Computed values

Formula	Symmetry	Method	Result	measured
RaHfS$_{3}$	#194	HSE	computed minimum vertical gap between the valence and conduction bands 0.99 eV	-
LiMnBO3	P-6	GGA-PBEsol	computed minimum vertical gap between the valence and conduction bands 1.68 eV	-
RaPdI$_{4}$	#14	HSE	computed minimum vertical gap between the valence and conduction bands 2.28 eV	-
HgICl	#24	HSE06+D3	computed minimum vertical gap between the valence and conduction bands 2.73 eV; ρ$_{calc}$ 5.87 g cm⁻³	-
Bi$_{2}$PtO$_{2}$S$_{2}$	#71	HSE	computed minimum vertical gap between the valence and conduction bands 2.34 eV; ρ$_{calc}$ 9.28 g cm⁻³	-
M-YTaO4	C2/c	HSE	computed minimum vertical gap between the valence and conduction bands 5.90 eV	optical gap = 5.0 eV (single crystal, absorption edge from Tauc plots of polarized transmittance)
LiAgF$_{3}$	#9	r2SCAN+rVV10	computed minimum vertical gap between the valence and conduction bands 1.04 eV	-
Cs$_{3}$P$_{7}$	#76	HSE	computed minimum vertical gap between the valence and conduction bands 3.16 eV; ρ$_{calc}$ 2.85 g cm⁻³; energy above the convex hull of competing phases -49 meV per atom	-
AlThF$_{7}$	#4	r²SCAN	computed minimum vertical gap between the valence and conduction bands 7.34 eV	-
CuGaGe$_{2}$P$_{4}$	#82	HSE	computed minimum vertical gap between the valence and conduction bands 1.63 eV	-
CoMoN$_{2}$	#194	r²SCAN	computed minimum vertical gap between the valence and conduction bands 0.07 eV	-
ReAlSi	#12	HSE	computed minimum vertical gap between the valence and conduction bands 1.07 eV	-